Computed values

Formula	Symmetry	Theory	Average volume per atom [Å^3/atom]	experimental value
Ba2TcH7	Cm	DFT-r2SCAN	14.3	-
Sm3Si6N11	P4bm	DFT-r2SCAN	12.2	-
hexagonal KS	P63/mmc, No. 194	DFT-PBEsol	29.2	-
cubic CoKF3	-	AM05	13.2	volume = 13.49 Å³/atom (diffraction)